compound, symmetry, system, experiment, functional, remark, volume [Å³/atom]
ZnYNaSe3, "P21/m, monoclinic", -, -, r2SCAN+rVV10, -, 25.6
NiCoRu6W8, "Cmmm, orthorhombic", -, -, GGA-PBEsol, -, 14.1
PdRhP, "Pnma, orthorhombic", -, -, r²SCAN, -, 13.8
rock-salt caesium iodide, -, -, CsI (Pm-3m): volume = 47.62 Å³/atom (diffraction), LDA, -, 51.6
tripotassium orthovanadate, "I-42m, tetragonal", "biaxial ε∥ = +1%, (001) plane", unstrained K3VO4 (I-42m): volume = 17.82 Å³/atom (diffraction), PET-OMat-S (machine-learned potential), -, 21.2
NpAuBa2S5, "Cmc21, orthorhombic", -, -, r2SCAN+rVV10, -, 25.8
Ag3TiSe4, "P-43m, cubic", -, -, MACE-MPA-0 (machine-learned potential), -, 31.0
InScZnSSe3, "P1, triclinic", -, -, r²SCAN, -, 27.0
Bi3ScSb2Te9, "P3m1, trigonal", -, -, LDA, -, 31.4
pyrophanite (manganese metatitanate), "R-3, rhombohedral", -, volume = 10.89 Å³/atom (diffraction), r2SCAN+D3, D3 may have made this false, 10.9
BiAlRuTe5, Pmn21, -, -, r2SCAN+rVV10, -, 31.1
Ir2Zr3Y, "Pmc21, orthorhombic", -, -, r²SCAN, -, 21.4
TiZr2, "Cmcm, orthorhombic", -, -, r²SCAN, -, 21.5
V2O11S2, "P21/c, monoclinic", -, volume = 13.47 Å³/atom (diffraction), r²SCAN, -, 13.7
palladous bromide, "Pa-3, cubic", -, PdBr2 (C2/c): volume = 27.39 Å³/atom (diffraction), r²SCAN, -, 22.9
Cu2SnCl6, R3, -, -, rVV10, -, 23.6
BiAu, "P4/mmm, tetragonal", -, -, rSCAN, -, 23.7
Th2CTe, R-3m, -, -, r²SCAN, -, 25.0
Fe4Ta3Ti, "P4/mmm, tetragonal", -, -, r²SCAN, -, 14.1
NiYB2, "Amm2, orthorhombic", at 4 GPa, -, r2SCAN+rVV10+SOC, -, 13.2
MnBaGe, "P4/nmm, tetragonal", -, volume = 26.93 Å³/atom (diffraction), GGA-PBEsol, doubtful: it relaxed to a cell whose proportions differ from the given one's by over 8%, 27.1
bismuth thiobromide, "P3m1, trigonal", -, BiSBr (Pnma): volume = 26.00 Å³/atom (diffraction), r2SCAN+D3(BJ), -, 29.9
Yb2TeO6, "P321, trigonal", -, -, r²SCAN, -, 13.2
PdCuNaF6, "P42nm, tetragonal", -, -, r²SCAN, -, 12.5